Calculated properties

Calculations on AuRbCsF6 (Cm, no. 8) (+2% (010) biaxial strain) with PBEsol (remark: without LO-TO splitting) yield a highest-frequency Γ mode without LO–TO splitting of 568 cm⁻¹. With SCAN, we obtain for Ruddlesden-Popper Sr2TiO4 (I4/mmm) (remark: without LO-TO splitting) a highest-frequency Γ mode without LO–TO splitting of 573 cm⁻¹. Measurements on it find a highest zone-centre phonon of 578 cm⁻¹ (powder, Raman). Calculations on SnSc2PtO6 (R3, no. 146) with MACE-MPA-0 (machine-learned potential) (remark: without LO-TO splitting) yield a highest-frequency Γ mode without LO–TO splitting of 581 cm⁻¹. With r2SCAN+D4, we obtain for SrCaNCl (P-6m2) (remark: without LO-TO splitting) a highest-frequency Γ mode without LO–TO splitting of 493 cm⁻¹.